Calculations on orthorhombic ScNbO4 in Cmc2_1 ((001)-plane biaxial strain: +2.4%, cell clamped out of plane) with HSEsol yield a calculated band gap of 4.35 eV. In the lab, unstrained ScNbO4 (monoclinic wolframite-type, P2/c) shows a band gap of 4.8 eV (powder, UV-vis diffuse reflectance).
With HSEsol, we obtain for HfTe4 in P4/mcc a calculated band gap of 0.00 eV.
Calculations on SnZnTe2 in P63mc with r2SCAN yield a calculated band gap of 0.34 eV.
With PBEsol, we obtain for orthorhombic YGe3 in Cmcm (-2% strain applied along the [010] axis) a calculated band gap of 0.00 eV.
With HSE06, we obtain for VN in P63mc a calculated band gap of 0.00 eV. When VN (NaCl type, Fm-3m) is measured, the band gap is 0 eV (a metal, no gap).
Calculations on tetragonal Fr2NbSeCl5 in I4mm with revM06 yield a calculated band gap of 4.48 eV.
With PBEsol+DMFT, we obtain for cubic MnZrF6 in Fm-3m (under biaxial strain of -0.5% in the (001) plane) a calculated band gap of 5.08 eV.
With HSE06, we obtain for triclinic FeIn2Te3Se in P1 a calculated band gap of 1.74 eV.
Calculations on KVF6 in R-3 with HSE06 yield a calculated band gap of 5.01 eV.
With B1WC, we obtain for orthorhombic Cs2PbTe2 in Ibam (under biaxial strain of -1.2% in the (001) plane) a calculated band gap of 2.31 eV.
With HSE06, we obtain for Ge2SSeTe2 in P3m1 (on the lattice of Hf2SSeTe2) a calculated band gap of 0.00 eV.
With HSE06, we obtain for triclinic FeTi4(PO4)6 in P-1 a calculated band gap of 3.01 eV.
Calculations on triclinic Ca2Ag5F12 in P-1 with HSE06 yield a calculated band gap of 1.72 eV.
Calculations on a monoclinic Sr2Pt2In(100) slab in C2/c (t_film = 5.0 Å) with r2SCAN+D3(BJ)-ATM yield a calculated band gap of 0.00 eV.
Calculations on orthorhombic RuS2 in Pnnm with HSE03 yield a calculated band gap of 1.75 eV. In experiments on RuS2 (Pa-3), the band gap is 1.4 eV.
With HSE06, we obtain for tetragonal Cd4BeTe5 in I-4 a calculated band gap of 1.98 eV.
With HSE06, we obtain for cubic Ru2ZnSn in Fm-3m a calculated band gap of 0.00 eV.
Calculations on cubic WCo4Pt in F-43m with PBEsol yield a calculated band gap of 0.00 eV.
With HSE06, we obtain for orthorhombic C8H13NO5S in Cmc2_1 a calculated band gap of 4.88 eV.
With r2SCAN, we obtain for hexagonal Ga2S3 a calculated band gap of 2.31 eV. Experiment gives Ga2S3 (Cc) a band gap of 2.8 eV.
With r2SCAN+rVV10, we obtain for cubic Tl2RhBr6 in Fm-3m a calculated band gap of 0.00 eV.
Calculations on rhombohedral SrAl2Ge2As2 in R-3m with HSE06 yield a calculated band gap of 0.47 eV.
With HSE06, we obtain for LiCeSbO in P4/nmm a calculated band gap of 0.00 eV.
Calculations on monoclinic RbAuI3 in C2/m with PBEsol yield a calculated band gap of 0.44 eV. As measured, RbAuI3 (C2/m) has a band gap of 1.11 eV (distorted double perovskite, monoclinic, powder absorption spectroscopy).
With HSEsol, we obtain for the (110) surface of GaGe2Bi in I-42d (8.5 Å film) a calculated band gap of 0.00 eV.
With M08-SO, we obtain for trigonal ZnHgTe2 in P3m1 (under biaxial strain of -1.5% in the (11-20) plane) a calculated band gap of 2.20 eV.
Calculations on monoclinic V2Mn4Zn3C3 in C2/c with r2SCAN yield a calculated band gap of 0.00 eV.
With HSEsol, we obtain for monoclinic LaAl3SiC4 in Cm a calculated band gap of 0.90 eV.
With HSE12s, we obtain for the (10-10) surface of NbPdSi in P-62m (3.7 Å film) a calculated band gap of 0.00 eV.
Calculations on CuHgCdInTe4 in I-4 with HSE06 yield a calculated band gap of 0.80 eV.
With PBEsol, we obtain for orthorhombic MnCoBi3 in Cmmm a calculated band gap of 0.00 eV.
Calculations on tetragonal BaCaLa2O2F6 in P4mm with r2SCAN yield a calculated band gap of 4.62 eV.